Computed values

[DFT-r2SCAN] Zr4MoAu3 (space group P4/mmm): DOS at E_F with SOC = 0.82 per eV per atom
[DFT-PBEsol] B1 MgO, +0.8% [110] uniaxial strain: atomic volume = 9 Å^3/atom [lab value: unstrained MgO (Fm-3m): volume 9.34 Å³/atom (296 K, diffraction)]
[r²SCAN+SOC] Li2BaMg2Ge2 (space group R-3m) (remark: The undoped crystal's own electrons and holes change the coefficient by 10 μV/K or more up to 10²⁰ per cm³ at 300 K, up to 10²⁰ at 600 K and up to 10²⁰ at 900 K, and the second set's often at heavier doping and lower temperature too. Those values, of which some even have their sign reversed, hang on the overlap, and on giving electrons and holes the same relaxation time. r2SCAN can close a real gap. HSE06 gives these bands no gap): undoped electrical conductivity over relaxation time along the a axis at 300 K = 9.3 ×10¹⁸ per Ω m s, undoped electrical conductivity over relaxation time along the a axis at 600 K = 14 ×10¹⁸ per Ω m s, undoped electrical conductivity over relaxation time along the a axis at 900 K = 19 ×10¹⁸ per Ω m s, undoped electrical conductivity over relaxation time along the c axis at 300 K = 9.8 ×10¹⁸ per Ω m s, undoped electrical conductivity over relaxation time along the c axis at 600 K = 14 ×10¹⁸ per Ω m s, undoped electrical conductivity over relaxation time along the c axis at 900 K = 18 ×10¹⁸ per Ω m s
[DFT-r2SCAN] YPd2Sn (space group P6_3/mmc), (10-10)-oriented surface, film 7.8 angstroms in thickness: mean NN distance = 2.721 Å, slab thickness between the outermost nuclei = 6.218 Å, minimum nearest-neighbour distance = 2.637 Å
[r²SCAN with HSE06 band edges] SrAg2SiS4 (space group I222), substitutional cadmium impurity at the silver site (Cd_Ag), in the growth limit that most favours this defect: formation energy in the +1 charge state with the Fermi level at the valence band maximum = 0.60 eV, formation energy in the -1 charge state with the Fermi level at the valence band maximum = 2.84 eV
[DFT-r2SCAN] W3CoB3 (space group Cmcm): DOS at the Fermi level = 0.38 per eV per atom
[r²SCAN+rVV10] NbAs(001) on an Y2C(10-14) substrate: shortest interatomic distance across the interface = 2.11 Å
[DFT (LDA)] ZrFeSb (space group P6_3mc): calculated band gap = 0.0 eV
[DFT-r2SCAN] NiTi3S6 (space group P-31c): shear elastic modulus = 51.7 GPa, tensile modulus = 124 GPa, Poisson's ratio = 0.20, theoretical density = 3.82 g/cm^3, bulk modulus under hydrostatic loading = 68.2 GPa, universal anisotropy index A^U = 0.34
[DFT-HSE06] NiPdS4 (space group C2/c): calculated band gap of the monolayer = 1.66 eV
[DFT-r2SCAN] Ba2Au3In4Sn (space group P-4m2): DOS at E_F with SOC = 0.48 per eV per atom
[DFT-r2SCAN] Ca4AlSn3 (space group Pmm2): shear elastic modulus = 28.0 GPa, tensile modulus = 68.6 GPa, Poisson's ratio = 0.22, theoretical density = 3.77 g/cm^3, bulk modulus under hydrostatic loading = 41.3 GPa, universal anisotropy index A^U = 0.28
[r²SCAN+rVV10] Ba3Lu4O9 (space group R3), (02-27)-oriented surface: surface formation energy = 1.3 J m-2
[PET-OMat-S (machine-learned potential)] Sr2CuO2ClI (space group I4mm): atomic volume = 21 Å^3/atom
[r²SCAN+rVV10] Cs2PuBr5Cl (space group I4mm): net spin moment = 0.0 μ_B/atom
[DFT-r2SCAN] Co2NiRh5 (space group I4/mmm): color coordinate L* = 89, colour parameter a* = 0.00, b* (CIELAB color) = 2, CIELAB chroma = 2
[r²SCAN+SOC] BeZnTe2 (space group I-42d), (110) surface, 10.3 Å film: conduction band minimum below the vacuum level = 3.3 eV
[DFT-r2SCAN] NbRhP (space group P-62m): formation energy from the elements = -0.9 eV per atom
[r²SCAN+rVV10] Ag4Sn2Se5 (space group R-3m): color coordinate L* = 71, colour parameter a* = -4, b* (CIELAB color) = -4, CIELAB chroma = 5
[DFT-r2SCAN] WRuAl (space group Cmcm): unscreened plasma frequency = 4.48 eV, rms Fermi velocity ⟨v_F²⟩^(1/2) = 5.32 ×10⁵ m/s, ρλ = 14.8 ×10⁻¹⁶ Ω m², ħω_p,min = 2.63 eV, maximum Drude plasma frequency = 5.79 eV, resistivity–mean free path product along the best axis = 10.9 ×10⁻¹⁶ Ω m²
[r²SCAN+rVV10] Cs3ReCl8 (space group P6_3mc): Re magnetic moment = 1.35 μ_B
[r²SCAN+rVV10] BaAg2Sb2 (space group P4/nmm): DOS at the Fermi level = 0.33 per eV per atom
[DFT-r2SCAN] MgCu2Ge (space group Cmcm): room-temperature resistivity = 11 μΩ·cm
[PET-OMat-S (machine-learned potential)] V2IrC (space group R-3m): atomic volume = 12 Å^3/atom